Simulation summary

Crystal  Space group  Case  Functional  Remark  Result  experimental value
YFe4B2  Cmmm, orthorhombic  -  r2SCAN meta-GGA  -  colour CIELAB (L*) 78; colour CIELAB (a*) 3; colour CIELAB (b*) 3; colour CIELAB (C*) 4  -
YPd2Bi  Fm-3m  -  r2SCAN meta-GGA  elastically unstable  elastic constant (C11) 99.2 GPa; elastic constant (C12) 109 GPa; elastic constant (C44) 38.4 GPa  -
BaMgBiF  P4/nmm, tetragonal  -  an optimally tuned hybrid with spin-orbit coupling  -  calculated band gap 1.17 eV  band gap 0.9 eV (LaOAgS-type (1111) tetragonal, powder, diffuse reflectance)
strontium orthotellurate  R-3, rhombohedral  -  r2SCAN meta-GGA  -  elastic constant (C15) -7.8 GPa  -
HfTi5In2  I4/mmm  -  r2SCAN meta-GGA  -  nearest neighbours (Hf–Ti) 2.88 Å; nearest neighbours (Ti–Ti) 2.88 Å; nearest neighbours (Ti–In) 2.94 Å  -
Na2SnHBr5  Cmc21, orthorhombic  -  r2SCAN+rVV10  -  energy above hull 75 meV/atom; cohesive energy 2.80 eV/atom; density 3.88 g/cm³; formation energy with spin-orbit coupling -1.071 eV/atom  -
Nb3V2CN4  P3m1, trigonal  -  DFT (PBEsol)  -  lattice constant a 2.878 Å; lattice constant c 13.81 Å; density 7.522 g/cm³; mean distance to the nearest neighbour 2.140 Å  -
Ga4Sn  C2/m, monoclinic  -  PET-OMat-S (machine-learned potential)  doubtful: it relaxed to a cell whose proportions differ from the given one's by over 8%  volume 22.0 Å³ per atom  -
Ti3V3Au2  Pmm2, orthorhombic  -  r2SCAN meta-GGA  -  volume 15.5 Å³ per atom  -
bismuth sulfide  C2/m, monoclinic  -  r2SCAN+rVV10  -  mean Bader charge (Bi) 1.32 e; mean Bader charge (S) -0.88 e  -
VCrB2  Amm2, orthorhombic  (001) in-plane biaxial strain of +2.25%, no out-of-plane cell relaxation  BLYP  -  density of states within about 0.2 eV of the Fermi level 0.599 states/eV per atom; mean Fermi velocity 3.296 10⁵ m/s  -
Ag2CuSbSe4  I-42m, tetragonal  p-type conduction  r2SCAN + spin-orbit coupling  The undoped crystal's own electrons and holes change the coefficient by 10 μV/K or more up to 10²⁰ per cm³ at 300 K, up to 10²¹ at 600 K and up to 10²¹ at 900 K, and the second set's often at heavier doping and lower temperature too. Those values hang on the overlap, and on giving electrons and holes the same relaxation time. r2SCAN can close a real gap  highest power factor over relaxation time (300 K) 7.6 ×10¹⁰ W/(m K² s); highest power factor over relaxation time (600 K) 20 ×10¹⁰ W/(m K² s); highest power factor over relaxation time (900 K) 24 ×10¹⁰ W/(m K² s)  -
YBiTe  P4/nmm, tetragonal  -  r2SCAN+rVV10  -  permittivity at 633 nm (ε1) 4.7; permittivity at 633 nm (ε2) 5.7  -
Li3Sc3GeS8  R-3m, rhombohedral  -  r2SCAN shifted to the HSE06 gap  -  refractive index at 589 nm (across c) 2.85; refractive index at 589 nm (along c) 2.50  -
LiYbF4  I41/a  at 600 K  r2SCAN meta-GGA  -  lattice thermal conductivity within one 100 nm grain (a) 2.1 W/(m K); lattice thermal conductivity within one 100 nm grain (b) 2.1 W/(m K); lattice thermal conductivity within one 100 nm grain (c) 2.5 W/(m K)  -
tetragonal tin(101)/tetragonal Ti5Si4(100)  -  -  r2SCAN+rVV10  -  work of separation 2.28 J/m²; shortest distance across 2.69 Å; contact potential 0.211 eV  -
rock-salt ScP  Fm-3m  -  r2SCAN+rVV10  -  density 3.38 g/cm³; energy above competing phases -273 meV/atom; cohesive energy 5.59 eV/atom; states at Fermi level 0.10 per eV per atom  density 3.365 g/cm³ (NaCl type, powder, x-ray density), cohesive energy 1062 kJ/mol (heats of formation)
MgPtP  Pmc21, orthorhombic  -  r2SCAN meta-GGA  -  states at Fermi level with spin-orbit coupling 0.17 per eV per atom; cohesive energy with spin-orbit coupling 4.19 eV/atom  -
CuInGa4Se8  P-42m  -  r2SCAN+rVV10  -  electron mass (in the ab plane) 0.14 m_e; electron mass (along c) 0.16 m_e  -
amorphous Hf65Mg27Sr8 oxynitride with 6% N  -  -  r2SCAN+rVV10  a learned potential made the glass  density 7.71 g/cm³  -
A15 Ti3Ir  Pm-3n, cubic  -  r2SCAN meta-GGA  -  unscreened plasma energy of free electrons 3.28 eV; lowest plasmon 10.46 eV; plasmonic quality −ε1/ε2 at 633 nm 0.20; sunlight absorbed by an opaque piece 38 %; daylight through a 10 nm film 18 %; mean interband ε2 from 800 to 2500 nm 51  -
orthorhombic copper cadmium germanium sulfide (010) deposited on cubic calcium sulfide (100)  -  -  r2SCAN+rVV10 with HSE06 band edges  -  valence offset (film less substrate) 0.58 eV; conduction offset (film less substrate) -1.12 eV  -
InAsS4  I-4, tetragonal  S vacancy defect  r2SCAN+rVV10 with HSE06 band edges  -  transition level above valence band (-1/-2) 2.52 eV; transition level below conduction band (-1/-2) 0.42 eV  -
Al3Si2  R-3m  (0001) surface  r2SCAN meta-GGA  -  surface energy 0.77 J/m²  -